First-principles data

DFT-LDA gives Ge3 Si2 Sn1 (P3m1) (uniaxial [0001] strain of +0.5%) (remark: without LO-TO splitting) a top zone-centre optical mode of 392 cm^-1.
GGA-PBEsol gives hexagonal cadmium selenide (remark: without LO-TO splitting) a top zone-centre optical mode of 185 cm^-1.
r²SCAN gives hcp cadmium metal (applied [0001]–[11-20] shear of +4.5%) (remark: without LO-TO splitting) a top zone-centre optical mode of 92 cm^-1.
GGA-PBE predicts that MoSn2 (P6222) (+1.6% biaxial strain in the (0001) plane) (remark: without LO-TO splitting) has a top zone-centre optical mode of 197 cm^-1.
GGA-PBEsol predicts that Ag2 Ge2 Sr1 (I4/mmm) (remark: without LO-TO splitting) has a top zone-centre optical mode of 226 cm^-1.
MACE-MPA-0 (machine-learned potential) predicts that C1 Nb1 P1 Ti1 (P4/mmm) (remark: without LO-TO splitting) has a top zone-centre optical mode of 391 cm^-1.
Experiment gives BaS (Fm-3m) a highest zone-centre phonon of 150 cm⁻¹ (infrared reflection TO mode). GGA-PBEsol predicts that NaCl-type barium sulphide (remark: without LO-TO splitting) has a top zone-centre optical mode of 145 cm^-1.
In the lab, CdGa2S4 (I-4) at ambient pressure shows a highest zone-centre phonon of 363 cm⁻¹ (single crystal, room-temperature Raman). GGA-PBEsol predicts that defect chalcopyrite CdGa2S4 (I-4) (at 3 GPa) (remark: without LO-TO splitting) has a top zone-centre optical mode of 383 cm^-1.
GGA-PBEsol predicts that Cu1 Pt1 Ti1 W1 (P4mm) (remark: without LO-TO splitting) has a top zone-centre optical mode of 262 cm^-1.
PBE+D3(BJ) predicts that InAl3Sb2As2 (P-4m2) (remark: without LO-TO splitting) has a top zone-centre optical mode of 352 cm^-1.
DFT-LDA gives L12 ScPt3 (Pm-3m) (uniaxial [001] strain of +4.5%) (remark: without LO-TO splitting) a top zone-centre optical mode of 235 cm^-1.
r2SCAN+rVV10 gives Ca1 I6 Pd2 (C2/m) (remark: without LO-TO splitting) a top zone-centre optical mode of 208 cm^-1.
GGA-PBEsol predicts that Be1 Si1 Zr1 (P6_3/mmc) (remark: without LO-TO splitting) has a top zone-centre optical mode of 674 cm^-1.
GGA-PBEsol gives CaAl2Si2-type BaMg2As2 (remark: without LO-TO splitting) a top zone-centre optical mode of 266 cm^-1.
GGA-PBEsol gives ordered Ta0.25Nb0.75 (P4/mmm) (remark: without LO-TO splitting) a top zone-centre optical mode of 216 cm^-1.
GGA-PBEsol gives TaSiC2 (P-4m2) (remark: without LO-TO splitting) a top zone-centre optical mode of 725 cm^-1.
GGA-PBEsol gives Al1 Ga2 P2 Sb1 (Cm) (remark: without LO-TO splitting) a top zone-centre optical mode of 424 cm^-1.
AM05 predicts that Al1 Mo1 Ti1 W1 (F-43m) (remark: without LO-TO splitting) has a top zone-centre optical mode of 342 cm^-1.
r²SCAN predicts that LiBeN (P21/c) (remark: without LO-TO splitting) has a top zone-centre optical mode of 1040 cm^-1.
r2SCAN+rVV10 predicts that Br2 O3 Po1 Zn2 (Pccn) (remark: without LO-TO splitting) has a top zone-centre optical mode of 720 cm^-1.
r²SCAN gives Ag1 Cd1 La1 P2 (P3m1) (remark: without LO-TO splitting) a top zone-centre optical mode of 281 cm^-1.
r²SCAN gives vanadium dioxyfluoride (Cc) (remark: without LO-TO splitting) a top zone-centre optical mode of 1048 cm^-1.
GGA-PBEsol predicts that Al5 Ru1 W2 (P4/mmm) (remark: without LO-TO splitting) has a top zone-centre optical mode of 377 cm^-1.
Experimentally, unstrained AlP (zincblende, F-43m) has a zone-centre TO phonon of 54.5 meV. GGA-PBEsol predicts that zinc-blende aluminium phosphide (under biaxial strain of +1% in the (001) plane) (remark: without LO-TO splitting) has a top zone-centre optical mode of 431 cm^-1.
SevenNet-l3i5 (machine-learned potential) predicts that Cu2 O3 Zn1 (P-3m1) (remark: without LO-TO splitting) has a top zone-centre optical mode of 442 cm^-1.
r2SCAN+rVV10 gives PbHfCl6 (P-31c) (remark: without LO-TO splitting) a top zone-centre optical mode of 340 cm^-1.
GGA-PBEsol predicts that Al1 As1 In1 P1 (P3m1) (under biaxial strain of -1.2% in the (0001) plane) (remark: without LO-TO splitting) has a top zone-centre optical mode of 411 cm^-1.
GGA-PBEsol predicts that O3 Sb1 Tl1 (R-3) (remark: without LO-TO splitting) has a top zone-centre optical mode of 635 cm^-1.
Experimentally, NbC (Fm-3m) at ambient pressure has a zone-centre TO phonon of 17 THz (zone-centre optical mode, TO and LO not distinguished). MEAM (force field) gives cubic niobium monocarbide (at a pressure of 4 GPa) (remark: without LO-TO splitting) a top zone-centre optical mode of 533 cm^-1.
GGA-PBEsol predicts that Be1 Mg1 Te3 Zn1 (P3m1) (remark: without LO-TO splitting) has a top zone-centre optical mode of 469 cm^-1.
When unstrained Mg2Sn (antifluorite, Fm-3m) is measured, the highest zone-centre phonon is 221 cm⁻¹ (ceramic, 300 K, Raman spectroscopy). GGA-PBEsol predicts that antifluorite magnesium stannide (under biaxial strain of -1% in the (001) plane) (remark: without LO-TO splitting) has a top zone-centre optical mode of 224 cm^-1.
r2SCAN+D4 gives ScSF (Pmmn) (remark: without LO-TO splitting) a top zone-centre optical mode of 402 cm^-1.